Simulation summary

* Ca3 S4 Sn1 (space group #123): HSE06 theoretical band gap 0.74 eV
* As1 Pd1 Sc1 (space group #186): r2SCAN theoretical band gap 0.00 eV
* F7 Ni2 Tl3 (space group #65): r²SCAN+U+rVV10 theoretical band gap 3.36 eV
* CsAcTe2 (space group R-3m): HISS+SOC theoretical band gap 2.42 eV
* Bi1 Br1 O2 Pb1 (space group #107): HSE06+D3 theoretical band gap 2.60 eV; vs lab value: Bi1 Br1 O2 Pb1 (alloy, I4/mmm): band gap 2.64 eV (optical absorption)
* CdHg3Se2Te2 (space group R3m): PBEsol theoretical band gap 0.00 eV
* Al1 Cs1 P2 S5 Se2 (space group #5): HSE06 theoretical band gap 3.05 eV
* Mn1 Nb1 Pd6 (space group #123), at 10 GPa: HSE12 theoretical band gap 0.00 eV
* hexagonal MoTe2, +2% uniaxial strain along [11-20]: HSE06 theoretical band gap 1.16 eV; vs lab value: unstrained MoTe2 (2H, P63/mmc): band gap 1.0 eV
* Cs3 F9 Hg1 K2 (space group #164): r2SCAN theoretical band gap 0.24 eV
* C8H10Cd2N4O10S (space group #2): HSE06 theoretical band gap 5.19 eV
* ordered ScTe0.5Se0.5 (space group #160): HSE06 theoretical band gap 0.00 eV
* H2 In1 O4 Tl1 (space group #6): HSE06 theoretical band gap 2.15 eV
* Ba1 Ge1 Si1 (space group #62): r2SCAN theoretical band gap 0.96 eV
* ordered Sn0.25Ge0.125Si0.625 (space group #35): LDA theoretical band gap 0.23 eV
* C2H4Sb4 (space group #9), at 4.5 GPa: LDA theoretical band gap 0.00 eV
* Cu1 La2 Na1 S4 (space group #63): r²SCAN+rVV10 theoretical band gap 1.28 eV
* Cu2 In3 Ni1 Sc2 Zr1 (space group #38): r2SCAN theoretical band gap 0.00 eV
* F6 Hg1 Pb1 (space group #148): HSE06 theoretical band gap 3.08 eV
* Li2 O2 (space group #187): HSE06 theoretical band gap 3.92 eV; vs lab value: Li2 O2 (P63/mmc): optical gap 3.0 eV (powder, 295 K, UV/Vis diffuse reflectance)
* Ga1 O3 Sn1 (space group #162): HSE06 theoretical band gap 2.87 eV
* Ga1 Mg1 Pd1 Rh1 (space group #216): HSE12s theoretical band gap 0.00 eV
* Pb2CdSnS4 (space group P4mm), +1.5% biaxial strain in the (001) plane, other dimensions held: WC theoretical band gap 0.00 eV
* Ge3 Pb1 Si1 (space group #44): r2SCAN theoretical band gap 0.00 eV
* Ba2 La1 Se5 Zn1 (space group #36): r²SCAN+rVV10 theoretical band gap 0.46 eV
* Eu1 O3 Ti1 (space group #221): r2SCAN theoretical band gap 0.00 eV
* Co1 Ge1 Sr2 (space group #160), on the lattice of Sr2IrGe: HSE06 theoretical band gap 0.00 eV
* Cu3 S2 Ta1 Te2 (space group #35): HISS+SOC theoretical band gap 2.05 eV
* Mn2 O6 Pd1 (space group #162): HSE06 theoretical band gap 3.18 eV
* Cl6 Cs1 Tl1 W1 (space group #149): HSE06 theoretical band gap 1.29 eV
* Ba1 O6 Pd1 W1 (space group #149): HSE06 theoretical band gap 3.07 eV
* Ag1 As1 Ba1 Te3 (space group #11): HSE06 theoretical band gap 0.54 eV